According to r²SCAN, triclinic NbSe₂Cl₂ (space group P1̄, triclinic) has an electronic permittivity of 5.67.
According to HSE06, orthorhombic MgYCsTeSe₂ (space group Cmcm, orthorhombic) has a computed band gap of 2.98 eV.
At the r2SCAN with spin-orbit coupling, self-consistent level, tetragonal GaZnIr₄Mn₂ (space group P4/mmm, tetragonal) shows a self-consistent anisotropy constant K in r2SCAN of 7.11 MJ/m³ and a self-consistent anisotropy energy per magnetic atom in r2SCAN of 2.439 meV.
According to PBEsol, CuAu-ordered AlGaAs2 (space group P-4m2) has a shear modulus (Hill average) of 41.12 GPa, a Young's modulus (Hill average) of 103.3 GPa, a Poisson's ratio (Hill average) of 0.257, a Vickers hardness (empirical estimate) of 6.209 GPa and a longitudinal speed of sound in a polycrystal of 5.293 km/s.
According to HSE06, tetragonal Zn₃Tl₂S₄ (space group P4̄m2, tetragonal) has a computed band gap of 1.55 eV.
At the r²SCAN level, trigonal Al₂Be₃Si₅C₈ (space group P3m1, trigonal) (no spin) shows a density of 3.04 g/cm³ and a cohesive energy of 5.94 eV/atom.
At the r2SCAN+rVV10 level, trigonal HgCuSeI (space group P3m1, trigonal) shows a volume of 28.0 Å³ per atom.
At the PET-OMat-S (machine-learned potential) level, tetragonal Ni₂NbHf (space group P4/mmm, tetragonal) (at 9 GPa) shows a lowest optical phonon at the zone centre (negative if imaginary) of 103.0 cm⁻¹.
At the r2SCAN+rVV10 level, tetragonal BiHg₆Pd₂Pr (space group I4/mmm, tetragonal) shows an energy of formation of -0.30 eV per atom.
At the PBEsol level, monoclinic IrThY₂Br₃ (space group P2₁/m, monoclinic) shows a net moment of 0.00 μB per atom.
At the HSE06 level, orthorhombic Zn₂NI (space group Pnma, orthorhombic) shows an energy of formation of -0.30 eV per atom.
At the r2SCAN+U+rVV10 level, LaCrO3 (space group R-3c) shows a density of 6.81 g/cm³ and an energy above competing phases of -141 meV/atom. Experiment gives LaCrO3 (Pnma) a density of 6770 kg/m³ (298 K, from lattice constants).
According to r2SCAN+rVV10, tetragonal Mn₄BeSe₅ (space group I4̄, tetragonal) has a volume of 22.9 Å³ per atom.
According to r²SCAN, tetragonal AlCoRhHf (space group P4mm, tetragonal) (on the lattice of TiRhCoAl) has a resistivity from phonons at 300 K (in the basal plane) of 25.11 μΩ cm, a resistivity from phonons at 300 K (along c) of 25.87 μΩ cm and an electrons' mean free path at 300 K of 9.140 nm.
According to r2SCAN+rVV10, tetragonal Sc₂PoO₂ (space group I4/mmm, tetragonal) has a density of 6.59 g/cm³, an energy above competing phases of 35 meV/atom and a cohesive energy of 6.26 eV/atom.
At the PBE level, monoclinic HfTe₂O₆ (space group P2₁/c, monoclinic) shows a volume of 19.1 Å³ per atom.
At the PBEsol level, cubic NiSi₂ (space group Fm3̄m, cubic) (at 5 GPa) shows an electron-phonon coupling constant λ of 0.261 and an electrons' mean free path at 300 K of 13.98 nm.
At the PBE level, zinc-blende HgSe (space group F4̄3m, cubic) shows a volume of 30.7 Å³ per atom. Measurements on it find a volume of 28.07 Å³/atom (diffraction).
At the PET-OMAD-S (machine-learned potential) level, tetragonal Al₄CuIr (space group I422, tetragonal) shows a lowest optical phonon at the zone centre (negative if imaginary) of 114.9 cm⁻¹.
According to rev-vdW-DF2, a (100)-oriented surface of orthorhombic ordered PtGe₀.₅Si₀.₅ (space group Pmma, orthorhombic) (9.8 Å film) (remark: doubtful: it includes the strain energy of another functional's geometry) has a surface energy of 0.84 J/m².
At the an independent-particle absorption spectrum (r2SCAN+rVV10, shifted to HSE06's gap) level, InSn2Cl5 (space group I4/mcm) shows a birefringence at 589 nm of 0.094, a refractive index at 589 nm of 2.36 and a computed height of the onset of absorption above the band gap of 0.16 eV.
At the r²SCAN level, cubic RhLi₃ (space group Fm3̄m, cubic) shows a density of 3.85 g/cm³, a cohesive energy of 2.55 eV/atom and a states at Fermi level of 0.22 per eV per atom.
At the HSE06 with spin-orbit coupling level, tetragonal GaCu₂TlSe₄ (space group I4̄, tetragonal) shows a computed band gap of 0.34 eV.
At the VASP (PBE+U) level, Ca in Ga₁₆In₂₀N₃₆ (700 nm thick, doping 1E17 cm-3) shows a level above the valence edge of 0.4833 eV, an open-circuit voltage of 1.01 V, a solar efficiency of 7.76 % and a log10 of the dark current of -16.8 A/cm².
At the r²SCAN level, trigonal Ta₃WSe₆Te₂ (space group P3m1, trigonal) (remark: doubtful) shows a density of states within about 0.4 eV of the Fermi level of 0.523 states/eV per atom.
At the PBEsol level, cubic Pt₄Lu₃YSb₄ (space group P4̄3m, cubic) shows a transverse speed of sound in a polycrystal of 2.164 km/s and an elastic Debye temperature of 254.4 K.
According to PBEsol, trigonal Zn₂CaP₂ (space group P3̄m1, trigonal) has a volume of 18.5 Å³ per atom. As measured, it has a volume of 19.31 Å³/atom (diffraction).
At the PBEsol level, rhombohedral Ti₃Mg₂C₂O₃ (space group R3̄m, rhombohedral) shows a density of 4.52 g/cm³ and a states at Fermi level of 0.20 per eV per atom.
According to PW91, tetragonal Cu₂RuNi (space group I4/mmm, tetragonal) has a density of states within about 0.2 eV of the Fermi level of 1.144 states/eV per atom, a mean Fermi velocity of 1.926 10⁵ m/s, a spin polarisation near the Fermi level of -51.05 % and a largest spin moment on one atom of 0.947 μB.
At the HSE06@PBE level, tetragonal Al₂GaAs₃ (space group I4̄m2, tetragonal) (on the lattice of GaAl2P3) shows a computed band gap of 1.86 eV.
According to PBEsol with the coupling to phonons, tetragonal Th₂La (space group P4/nmm, tetragonal) has a Sommerfeld coefficient γ of 14.77 mJ/(mol K²).
According to VASP (PBEsol with hybrid band edges), a 4H-SiC crystal grown in hydrogen (10^−1 bar, 2100 °C, anion share 1) with Al incorporated at 10^18.4 cm⁻³ and then heat-treated at 1200 °C (remark: hydrogen from H2 or its compound with the anion, whichever gives it the lower chemical potential) has a log10 of the holes per cm³ of 16.16, a log10 of the compensating charge per cm³ of 14.85 and a supersaturation of -1.41 eV.